First-principles data

TaV2Al [#123]; DFT-r2SCAN; energy above hull 69 meV/atom; cohesive energy 5.48 eV/atom; states at Fermi level 0.25 per eV per atom; unenhanced Sommerfeld coefficient 2.32 mJ/(mol K²); density 8.31 g/cm³; formation energy with spin-orbit coupling -0.253 eV/atom
La2RuRh3P4 [#115]; DFT-r2SCAN; energy above hull 5 meV/atom; cohesive energy 5.61 eV/atom; states at Fermi level 0.42 per eV per atom; unenhanced Sommerfeld coefficient 9.9 mJ/(mol K²); density 7.97 g/cm³
MgCoGa [#107]; DFT-r2SCAN; energy above hull 123 meV/atom; cohesive energy 3.17 eV/atom; states at Fermi level 0.36 per eV per atom; unenhanced Sommerfeld coefficient 2.58 mJ/(mol K²); density 5.85 g/cm³
Mo3IrB3 [#63]; DFT-r2SCAN; energy above hull 49 meV/atom; cohesive energy 6.52 eV/atom; states at Fermi level 0.51 per eV per atom; unenhanced Sommerfeld coefficient 8.47 mJ/(mol K²); density 11.03 g/cm³; formation energy with spin-orbit coupling -0.434 eV/atom
Pb2CuPuS5 [#36]; DFT-r2SCAN; energy above hull 65 meV/atom; cohesive energy 3.97 eV/atom; states at Fermi level 0.40 per eV per atom; unenhanced Sommerfeld coefficient 8.46 mJ/(mol K²); density 6.92 g/cm³; formation energy with spin-orbit coupling -0.865 eV/atom
CoPd [#63]; DFT-r2SCAN; energy above hull 50 meV/atom; cohesive energy 4.38 eV/atom; states at Fermi level 0.59 per eV per atom; unenhanced Sommerfeld coefficient 2.78 mJ/(mol K²); density 10.46 g/cm³
Mn2Pd6Cu [#69]; DFT-r2SCAN; energy above hull 12 meV/atom; cohesive energy 4.22 eV/atom; states at Fermi level 0.43 per eV per atom; unenhanced Sommerfeld coefficient 9.09 mJ/(mol K²); density 10.37 g/cm³
ZnIn2GaSn2 [#72]; DFT-r2SCAN; energy above hull 126 meV/atom; cohesive energy 2.48 eV/atom; states at Fermi level 0.44 per eV per atom; unenhanced Sommerfeld coefficient 6.24 mJ/(mol K²); density 6.78 g/cm³; formation energy with spin-orbit coupling 0.122 eV/atom
Ti2Co3Ni3 [Pmmm]; DFT-r2SCAN; energy above hull 22 meV/atom; cohesive energy 5.00 eV/atom; states at Fermi level 0.32 per eV per atom; unenhanced Sommerfeld coefficient 6.00 mJ/(mol K²); density 8.13 g/cm³
MgPt5Ag2 [#139]; DFT-r2SCAN; energy above hull 50 meV/atom; cohesive energy 4.79 eV/atom; states at Fermi level 0.84 per eV per atom; unenhanced Sommerfeld coefficient 15.84 mJ/(mol K²); density 16.09 g/cm³; formation energy with spin-orbit coupling -0.279 eV/atom
YTiB4 [#191]; DFT-r2SCAN; energy above hull 28 meV/atom; cohesive energy 6.44 eV/atom; states at Fermi level 0.24 per eV per atom; unenhanced Sommerfeld coefficient 3.42 mJ/(mol K²); density 4.90 g/cm³
SrPd2In3 [#63]; DFT-r2SCAN; energy above hull 48 meV/atom; cohesive energy 3.48 eV/atom; states at Fermi level 0.43 per eV per atom; unenhanced Sommerfeld coefficient 6.12 mJ/(mol K²); density 7.78 g/cm³
Sc4Cu2In5 [P2/m]; DFT-r2SCAN; energy above hull 20 meV/atom; cohesive energy 3.71 eV/atom; states at Fermi level 0.49 per eV per atom; unenhanced Sommerfeld coefficient 12.6 mJ/(mol K²); density 6.41 g/cm³
TaNb12Bi3 [#47]; DFT-r2SCAN; energy above hull 0.0 meV/atom; cohesive energy 5.80 eV/atom; states at Fermi level 0.55 per eV per atom; unenhanced Sommerfeld coefficient 20.6 mJ/(mol K²); density 10.49 g/cm³; formation energy with spin-orbit coupling -0.023 eV/atom
ZrTiIr2 [#123]; DFT-r2SCAN; energy above hull 50 meV/atom; cohesive energy 7.11 eV/atom; states at Fermi level 0.64 per eV per atom; unenhanced Sommerfeld coefficient 6.00 mJ/(mol K²); density 13.42 g/cm³; formation energy with spin-orbit coupling -0.943 eV/atom
Pt3Al [P4/mbm]; DFT-r2SCAN; energy above hull 0.0 meV/atom; cohesive energy 5.89 eV/atom; states at Fermi level 0.51 per eV per atom; unenhanced Sommerfeld coefficient 4.84 mJ/(mol K²); density 17.23 g/cm³; formation energy with spin-orbit coupling -0.706 eV/atom; vs measured: formation enthalpy = -280 kJ/mol, or -0.7255 eV/atom (quoted from the de Boer 1988 and Pretorius 1991 compilations); Pt3Al (phase not stated): density = 17.453 g/cm³ (X-ray)
LaPdAl3 [#107]; DFT-r2SCAN; energy above hull 0.0 meV/atom; cohesive energy 4.51 eV/atom; states at Fermi level 0.47 per eV per atom; unenhanced Sommerfeld coefficient 5.55 mJ/(mol K²); density 5.30 g/cm³
Ti3Fe8Al [#160]; DFT-r2SCAN; energy above hull 8 meV/atom; cohesive energy 4.79 eV/atom; states at Fermi level 0.59 per eV per atom; unenhanced Sommerfeld coefficient 16.6 mJ/(mol K²); density 6.53 g/cm³
Mg4Pd2Ga5 [#10]; DFT-r2SCAN; energy above hull 72 meV/atom; cohesive energy 2.99 eV/atom; states at Fermi level 0.32 per eV per atom; unenhanced Sommerfeld coefficient 8.4 mJ/(mol K²); density 5.69 g/cm³
Y2Ti3Sn4 [#62]; DFT-r2SCAN; energy above hull 0.0 meV/atom; cohesive energy 4.55 eV/atom; states at Fermi level 0.54 per eV per atom; unenhanced Sommerfeld coefficient 11.43 mJ/(mol K²); density 6.49 g/cm³; formation energy with spin-orbit coupling -0.629 eV/atom
SrHfRh [#129]; DFT-r2SCAN; energy above hull 123 meV/atom; cohesive energy 5.04 eV/atom; states at Fermi level 0.87 per eV per atom; unenhanced Sommerfeld coefficient 6.18 mJ/(mol K²); density 7.42 g/cm³; formation energy with spin-orbit coupling -0.510 eV/atom
CuCrTiS4 [#10]; DFT-r2SCAN; energy above hull 81 meV/atom; cohesive energy 4.48 eV/atom; states at Fermi level 0.019 per eV per atom; unenhanced Sommerfeld coefficient 0.28 mJ/(mol K²); density 4.11 g/cm³; vs measured: CuCrTiS4 (spinel, Fd-3m): density = 3.93 g/cm³ (X-ray density)
Sr2Ag4GeSb3 [#115]; r2SCAN+rVV10; energy above hull 65 meV/atom; cohesive energy 3.36 eV/atom; states at Fermi level 0.24 per eV per atom; unenhanced Sommerfeld coefficient 5.7 mJ/(mol K²); density 7.05 g/cm³; formation energy with spin-orbit coupling -0.458 eV/atom
BaZnGa [#187]; DFT-r2SCAN; energy above hull 46 meV/atom; cohesive energy 2.49 eV/atom; states at Fermi level 0.71 per eV per atom; unenhanced Sommerfeld coefficient 5.01 mJ/(mol K²); density 5.26 g/cm³